Computed values

| compound | symmetry | case | functional | remark | result | lab value |
|---|---|---|---|---|---|---|
| BaSr3Mg2S4Br4 | #38 | - | r2SCAN | - | formation energy -2.21 eV per atom | - |
| CaPtGe2 | Cmcm | - | r2SCAN | - | elastic constant (C11) 158 GPa; elastic constant (C12) 69.4 GPa; elastic constant (C13) 41.7 GPa; elastic constant (C22) 156 GPa; elastic constant (C23) 65.7 GPa; elastic constant (C33) 224 GPa | - |
| non-crystalline Si24.2Na10.2P3.4O62.1 | - | - | r2SCAN+rVV10 | a learned potential made the glass | Cahill-Pohl minimum thermal conductivity at 300 K 0.93 W/(m K); Cahill-Pohl minimum thermal conductivity at high temperature 1.0 W/(m K); longitudinal speed of sound 5.09 km/s; transverse speed of sound 2.99 km/s | - |
| tetragonal AlInAs2(100) [zincblende (110)]/tetragonal CdGeAs2(110) heterojunction | - | - | HSE06 | not checked against measurements | valence offset (film less substrate) -0.21 eV; conduction offset (film less substrate) 0.75 eV | - |
| Hf2MoFe3 | #166 | - | r2SCAN | - | sizes of spin moments (with spin-orbit coupling, Hf) 0.17 μB; sizes of spin moments (with spin-orbit coupling, Fe) 2.44 μB | - |
| BaCuTeF | P4/nmm | on the r2SCAN structure | DD-RSH-CAM with spin-orbit coupling | - | calculated band gap 2.40 eV | band gap 2.3 eV |
| aluminum monotelluride | #42 | - | HSE06+D3(BJ) | doubtful: it includes the strain energy of another functional's geometry | formation energy -0.37 eV per atom | - |
| SrAg5 | #191 | on the lattice of SrMg5 | HSE06 | - | lowest optical phonon at the zone centre (negative if imaginary) 31.30 cm⁻¹ | - |
| Sr2Bi | #139 | - | HSE06+SOC | - | undoped Seebeck coefficient (600 K) -15 μV/K; undoped Seebeck coefficient (900 K) -26 μV/K | - |
| MgVF5 | P21/c | - | r2SCAN+U | - | Curie temperature 1.3 K; mean field temperature 1.7 K; Curie Weiss temperature 1.7 K; magnon bandwidth 0.74 meV; spin wave stiffness 1.5 meV Å²; exchange stiffness 0.01 pJ/m | - |
| yttrium orthoaluminate | #62 | Al vacancy | r2SCAN with HSE06 band edges | - | transition level above valence band (-2/-3) 1.84 eV; transition level below conduction band (-2/-3) 5.52 eV | - |
| Ca3Pd4Ga7 | #12 | - | r2SCAN | metallic, and in good metals electrons carry most of the heat | bulk over shear modulus 2.74; longitudinal sound speed 4.37 km/s; transverse sound speed 2.17 km/s; mean sound speed 2.43 km/s; Debye temperature 274 K; minimum lattice thermal conductivity 0.69 W/(m K) | - |
| non-crystalline Ta26.8Ti2O71.1 | - | - | r2SCAN+rVV10 | a learned potential made the glass; this method failed its lab check; its conductivities tend to be low | Allen-Feldman thermal conductivity (100 K) 0.358 W/(m K); Allen-Feldman thermal conductivity (150 K) 0.478 W/(m K); Allen-Feldman thermal conductivity (200 K) 0.565 W/(m K); Allen-Feldman thermal conductivity (250 K) 0.628 W/(m K); Allen-Feldman thermal conductivity (400 K) 0.737 W/(m K); Allen-Feldman thermal conductivity (500 K) 0.773 W/(m K) | - |
| BiAsSe3 | Pnma | - | HSE06+D3 | - | net magnetic moment 0.00 μB per atom | - |
| 4H-silicon carbide | #186 | Sc–O complex (Sc_Si–O_i) | HSE06 | at or just beyond a band edge in HSE06 | transition level above valence band (+2/+1) -0.10 eV; transition level below conduction band (+2/+1) 3.24 eV | - |
| rubidium superoxide | #71 | - | HSE06 | - | sizes of the largest moments within atomic spheres (O) 0.32 μB | - |
| MgCu8Ga3 | P3m1 | - | r2SCAN | - | states at the Fermi level 0.26 per eV per atom | - |
| Au3Sb2F18 | #14 | - | r2SCAN+rVV10 | - | electron mass within layers 11 m_e; electron density of states mass 13 m_e; effective density of conduction states at 300 K 1.2e+21 per cm³; distance to the next conduction band of its spin 0.51 eV; hole density of states mass 20 m_e; effective density of valence states at 300 K 2.2e+21 per cm³ | - |
| ordered InAs0.875P0.125 | #216 | (110) slab, terminated by In4As4 over In4As3P, from the bulk band edges | HSE06 | - | surface electron affinity 4.72 eV | - |
| Al0.0625Ga0.9375As0.0625Sb0.9375/In0.3125Al0.6875As0.375Sb0.625 heterojunction grown on GaSb(110) | - | - | HSE06+SOC | - | electron barrier from the first layer into the second 0.306 eV; hole barrier from the first layer into the second 0.429 eV; calculated first layer's gap 0.548 eV; calculated second layer's gap 1.283 eV | - |
| non-crystalline indium-silicon-tellurium (17 at.% In, 22 at.% Si and 61 at.% Te) | - | - | r2SCAN+rVV10 | a learned potential made the glass | harmonic heat capacity (100 K) 0.172 J/(g K); harmonic heat capacity (150 K) 0.198 J/(g K); harmonic heat capacity (200 K) 0.213 J/(g K); harmonic heat capacity (250 K) 0.222 J/(g K); harmonic heat capacity (300 K) 0.227 J/(g K); harmonic heat capacity (400 K) 0.233 J/(g K) | - |
| K3Ce2YS6 | #12 | - | r2SCAN+rVV10 | - | electrons per atom (filled shells, K 3p) 6.0; band centre from the valence band top (filled shells, K 3p) -14.54 eV; electrons per atom (filled shells, Ce 5d) 1.7; electrons per atom (filled shells, Ce 4f) 1.2; band centre from the valence band top (filled shells, Ce 4f) -0.34 eV; electrons per atom (filled shells, Y 4d) 1.7 | - |
| double perovskite Y2CoMnO6 | - | - | r2SCAN+U | - | rms displacement at 298 K (Y, a) 0.068 Å; rms displacement at 298 K (Y, b) 0.062 Å; rms displacement at 298 K (Y, c) 0.069 Å; rms displacement at 298 K (Co, a) 0.063 Å; rms displacement at 298 K (Co, b) 0.064 Å; rms displacement at 298 K (Co, c) 0.061 Å | - |
| Lu2Nb2O7 | #227 | - | r2SCAN | - | states at the Fermi level per eV per atom of its element (Lu 5d) 0.004; states at the Fermi level per eV per atom of its element (Lu 4f) 0.00; states at the Fermi level per eV per atom of its element (Nb 4d) 0.16; states at the Fermi level per eV per atom of its element (O 2p) 0.005 | - |
| AgAsSe2 | #166 | - | r2SCAN | - | electrons per atom (filled shells, Ag 4d) 9.8; band centre from the valence band top (filled shells, Ag 4d) -4.07 eV; electrons per atom (filled shells, As 4s) 1.9; band centre from the valence band top (filled shells, As 4s) -10.62 eV; electrons per atom (filled shells, As 4p) 2.7; electrons per atom (filled shells, Se 4p) 4.5 | - |
| BaMgAsF | #129 | Ba-site La, in the growth that favours it most | r2SCAN with HSE06 band edges | further charges may be stable | formation energy with Fermi level at valence band top (charge +1) -1.22 eV | - |
| Zr2Ru3PdSi3 | #38 | (110) slab, 3.5 Å film | PBEsol | - | surface energy 2.42 J/m² | - |
| IGZO | #160 | -2% uniaxial strain along [0001] | r2SCAN | - | lattice constant a 3.333 Å; lattice constant c 25.25 Å; density 6.440 g/cm³; mean distance to the nearest neighbour 1.972 Å; shortest distance from Ga to its first shell of neighbours 1.923 Å; longest distance from Ga to its first shell of neighbours 1.945 Å | InGaZnO4 (R-3m): density 6.1 g/cm³ (single crystal, epitaxial film, X-ray reflectivity) |
| Rb2YAcS4 | #10 | - | r2SCAN+rVV10 shifted to the HSE06 gap | - | onset of direct absorption at 1 per μm 3.59 eV; calculated onset above band gap 0.18 eV; onset of direct absorption at 10 per μm 3.94 eV; direct absorption at 589 nm 0.00 per μm; efficiency of an ideal solar cell 0.5 μm thick by direct absorption 1.0 % | - |
| Pd8AuSe2 | #8 | - | r2SCAN | - | shear modulus 25.3 GPa; Young's modulus 71.8 GPa; Poisson ratio 0.42; density 11.3 g/cm³; hydrostatic bulk modulus 145 GPa; universal anisotropy index 1.3 | - |
| Ca3PbPo4 | Pmmm | - | r2SCAN shifted to the HSE06 gap+SOC | - | calculated onset above band gap 0.36 eV; onset of direct absorption at 10 per μm 1.32 eV; direct absorption at 589 nm 22 per μm; efficiency of an ideal solar cell 0.5 μm thick by direct absorption 20.2 % | - |
| Ba2Pd3O5 | #65 | at 10 GPa | r2SCAN | - | longest distance from O to its first shell of neighbours 2.026 Å; change in volume -9.107 % | - |